{"compound": "stannite Ag₂ZnSnS₄", "method": "LDA", "remark": "doubtful: the gap is so narrow that the bands may be crossed or inverted", "calculated band gap [eV]": 0.1}
{"compound": "Mg₂Cd₃Te₅", "space_group": "R3m", "system": "ε_biax = -3% in the (10-10) plane", "method": "LDA", "calculated band gap [eV]": 0.9, "experiment": "Cd0.6Mg0.4Te (alloy, F-43m): band gap = 2.35 eV (film, 5 K)"}
{"compound": "Ta₃CoB₄", "space_group": "Amm2", "method": "r²SCAN", "calculated band gap [eV]": 0.0}
{"compound": "Sr₂AuSb", "space_group": "P4/mmm", "method": "vdW-DF3-opt1", "calculated band gap [eV]": 0.0}